r2SCAN meta-GGA gives Ba$_{5}$N$_{5}$P (C2/m, #12) a vibrational entropy (50 K) of 45 J/(mol K), a vibrational entropy (100 K) of 120 J/(mol K), a vibrational entropy (200 K) of 238 J/(mol K), a vibrational entropy (298 K) of 322 J/(mol K), a vibrational entropy (600 K) of 494 J/(mol K) and a vibrational entropy (1000 K) of 629 J/(mol K).

r2SCAN meta-GGA predicts that Rb2Pt(IO3)6 (R-3) has a vibrational entropy (50 K) of 84 J/(mol K), a vibrational entropy (100 K) of 232 J/(mol K), a vibrational entropy (200 K) of 483 J/(mol K), a vibrational entropy (298 K) of 678 J/(mol K), a vibrational entropy (600 K) of 1083 J/(mol K) and a vibrational entropy (1000 K) of 1412 J/(mol K).

r2SCAN+rVV10 predicts that Li$_{2}$C$_{6}$H$_{4}$O$_{8}$S$_{2}$·2H$_{2}$O (P$\bar{1}$, #2) has a vibrational entropy (50 K) of 25 J/(mol K), a vibrational entropy (100 K) of 81 J/(mol K), a vibrational entropy (200 K) of 207 J/(mol K), a vibrational entropy (298 K) of 325 J/(mol K), a vibrational entropy (600 K) of 619 J/(mol K) and a vibrational entropy (1000 K) of 896 J/(mol K).

r2SCAN meta-GGA predicts that UO$_{2}$Cl$_{2}$ (uranyl chloride) (Pnma, #62) has a vibrational entropy (50 K) of 21.5 J/(mol K), a vibrational entropy (100 K) of 56.0 J/(mol K), a vibrational entropy (200 K) of 113.5 J/(mol K), a vibrational entropy (298 K) of 154.0 J/(mol K), a vibrational entropy (600 K) of 233.0 J/(mol K) and a vibrational entropy (1000 K) of 294.5 J/(mol K). Experimentally, UO2Cl2 (Pnma) has a standard entropy of 150 J/(mol K) (298.15 K, evaluated compilation).

r2SCAN+U gives CrGa$_{2}$MoO$_{6}$ (C2/c, #15) a vibrational entropy (50 K) of 7 J/(mol K), a vibrational entropy (100 K) of 34 J/(mol K), a vibrational entropy (200 K) of 103 J/(mol K), a vibrational entropy (298 K) of 167 J/(mol K), a vibrational entropy (600 K) of 313 J/(mol K) and a vibrational entropy (1000 K) of 433 J/(mol K).

r2SCAN meta-GGA gives Al$_{2}$Ba$_{3}$F$_{12}$ (Pnnm, #58) a vibrational entropy (50 K) of 41 J/(mol K), a vibrational entropy (100 K) of 129 J/(mol K), a vibrational entropy (200 K) of 298 J/(mol K), a vibrational entropy (298 K) of 428 J/(mol K), a vibrational entropy (600 K) of 695 J/(mol K) and a vibrational entropy (1000 K) of 904 J/(mol K).

r2SCAN meta-GGA predicts that BaNd2In2O7 (P42/mnm) has a vibrational entropy (50 K) of 26 J/(mol K), a vibrational entropy (100 K) of 89 J/(mol K), a vibrational entropy (200 K) of 209 J/(mol K), a vibrational entropy (298 K) of 302 J/(mol K), a vibrational entropy (600 K) of 493 J/(mol K) and a vibrational entropy (1000 K) of 641 J/(mol K).

r2SCAN meta-GGA predicts that YMgCu4 (F-43m) has a vibrational entropy (50 K) of 16.8 J/(mol K), a vibrational entropy (100 K) of 65.4 J/(mol K), a vibrational entropy (200 K) of 147.0 J/(mol K), a vibrational entropy (298 K) of 202.2 J/(mol K), a vibrational entropy (600 K) of 304.2 J/(mol K) and a vibrational entropy (1000 K) of 379.8 J/(mol K).

r2SCAN+rVV10 gives Ba$_{6}$Br$_{3}$IrP$_{2}$ (C2/m, #12) a vibrational entropy (50 K) of 112 J/(mol K), a vibrational entropy (100 K) of 259 J/(mol K), a vibrational entropy (200 K) of 445 J/(mol K), a vibrational entropy (298 K) of 560 J/(mol K), a vibrational entropy (600 K) of 768 J/(mol K) and a vibrational entropy (1000 K) of 919 J/(mol K).

r2SCAN meta-GGA predicts that orthorhombic LGSe (LiGaSe2) has a vibrational entropy (50 K) of 17.2 J/(mol K), a vibrational entropy (100 K) of 46.0 J/(mol K), a vibrational entropy (200 K) of 94.4 J/(mol K), a vibrational entropy (298 K) of 129.2 J/(mol K), a vibrational entropy (600 K) of 195.6 J/(mol K) and a vibrational entropy (1000 K) of 246.0 J/(mol K).

r2SCAN meta-GGA predicts that HfS$_{2}$ (hafnium disulfide) (P2$_{1}$/m, #11) has a vibrational entropy (50 K) of 8.4 J/(mol K), a vibrational entropy (100 K) of 26.1 J/(mol K), a vibrational entropy (200 K) of 60.3 J/(mol K), a vibrational entropy (298 K) of 85.8 J/(mol K), a vibrational entropy (600 K) of 135.0 J/(mol K) and a vibrational entropy (1000 K) of 172.8 J/(mol K).

r2SCAN meta-GGA gives Y$_{2}$O$_{2}$Se (yttrium oxyselenide) (P$\bar{3}$m1, #164) a vibrational entropy (50 K) of 7.0 J/(mol K), a vibrational entropy (100 K) of 31.5 J/(mol K), a vibrational entropy (200 K) of 82.5 J/(mol K), a vibrational entropy (298 K) of 122.0 J/(mol K), a vibrational entropy (600 K) of 202.0 J/(mol K) and a vibrational entropy (1000 K) of 264.5 J/(mol K).